r²SCAN+rVV10 gives tetragonal CuGaS$_2$(110) covered by half-Heusler DyNiSb(110) a work of separation (WoS) of 1.43 J m-2, a closest atomic contact across the interface of 2.26 Å and an interface dipole of -1.34 eV.
r²SCAN with HSE06 band edges gives CaSi on Si(001), with segregated Pt (remark: this method failed its lab check) an n-type SBH of 0.66 eV and a p-type SBH of 0.46 eV.
r²SCAN gives Ti$_2$VMo$_5$ intermetallic (I4/mmm) a 400–700 nm absorption cross section per volume of a sphere in water in the small-particle limit of 11 μm²/μm³ and a 700–1350 nm absorption cross section per volume of a sphere in water in the small-particle limit of 4.0 μm²/μm³.
r²SCAN gives cubic Laves phase Ni$_2$Sc an E$_f$ of -0.49 eV per atom. When it is measured, the formation enthalpy is -129 kJ/mol (by direct synthesis calorimetry).